CrCl3 (C2/m): calculated and measured properties

### Band gap
| source | value | notes |
|---|---|---|
| PBEsol | 1.60 eV | calculated |
| r²SCAN | 2.40 eV | calculated |
| GW (G₀W₀@r2SCAN) | 4.11 eV | calculated |
| mBJ, on the r2SCAN+U+rVV10 structure | 3.38 eV | calculated |
| PBE0 | 4.80 eV | calculated |
| HSE06, on the r2SCAN+U+rVV10 structure | 3.86 eV | calculated |
| PBE | 1.69 eV | calculated |
| HSE06 | 3.86 eV | calculated |
| r2SCAN+U+rVV10 | 2.58 eV | calculated |
| HSEsol | 3.92 eV | calculated |
| PBEsol+DMFT at 600 K, paramagnetic, on the r2SCAN+U+rVV10 structure | 2.00 eV | calculated |
| LDA | 1.27 eV | calculated |
| PBEsol with its own U and V, on the r2SCAN+U+rVV10 structure | 2.50 eV | calculated |
| r2SCAN+DMFT on the frontier bands at 600 K, paramagnetic, on the r2SCAN+U+rVV10 structure | 5.10 eV | calculated |
| experiment | 3.1 eV | optical gap, monoclinic layered, optical transmission |

### Formation energy
| source | value | notes |
|---|---|---|
| HSE06 | -1.449 eV/atom | calculated |
| PBE | -1.186 eV/atom | calculated |
| LDA | -1.266 eV/atom | calculated |
| r2SCAN+rVV10 | -1.594 eV/atom | calculated |
| PBE+U | -1.436 eV/atom | calculated |
| r2SCAN+D4 | -1.588 eV/atom | calculated |
| r2SCAN0 | -1.635 eV/atom | calculated |
| r2SCAN+U+rVV10 | -1.428 eV/atom | calculated |
| r²SCAN | -1.531 eV/atom | calculated |
| PBE0 | -1.451 eV/atom | calculated |
| vdW-DF3-opt2 | -1.324 eV/atom | calculated |
| LAK | -1.656 eV/atom | calculated |
| PBEsol | -1.18 eV/atom | calculated |
| r2SCAN+U | -1.42 eV/atom | calculated |
| experiment | -136.2 kcal/mol, or -1.477 eV/atom | formation enthalpy, violet form |
| experiment | -560 kJ/mol, or -1.45 eV/atom | formation enthalpy, monoclinic |
| experiment | -570.3 kJ/mol, or -1.478 eV/atom | formation enthalpy, monoclinic, 298 K |